1. SnCdAg2Se2S2(1 0 0) surface (C2): r²SCAN+rVV10 specific surface energy 0.35 J/m²
2. delafossite copper aluminum oxide (R-3m), +2% [0001] uniaxial strain: HSE atomic volume 10.1 Å³/atom; vs observed: unstrained CuAlO2 (R-3m): volume 10.04 Å³/atom (diffraction)